In the gas phase, niobium has an electron affinity of 0.92 eV as a free atom. The measured electron affinity of molybdenum is 0.75 eV. What is the electron affinity of ruthenium? It is 1.05 eV. For rhodium, the electron affinity is 1.14 eV. Palladium's electron affinity is 0.56 eV. Tables give the electron affinity of silver as 1.30 eV. What is the electron affinity of cadmium? It is zero or negative, since the atom doesn't bind an extra electron. Indium has an electron affinity of 0.38 eV. The electron affinity of tin is 1.11 eV. The electron affinity of antimony is 1.05 eV.